Simulation summary

Crystal & Space group & Functional & Spin moment of Cr [μB] & lab value \\
\hline
CrP4 & C2/c & HSE06+D3 & 1.63 & - \\
monoclinic chromium(II) sulfide & - & rev-vdW-DF2 & 2.35 & ordered moment = 3.4 μB (monoclinic, for Cr, neutron diffraction) \\
spinel magnesium chromite & - & DFT-PBEsol & 2.29 & ordered moment = 2.2 μB (spinel, for Cr) \\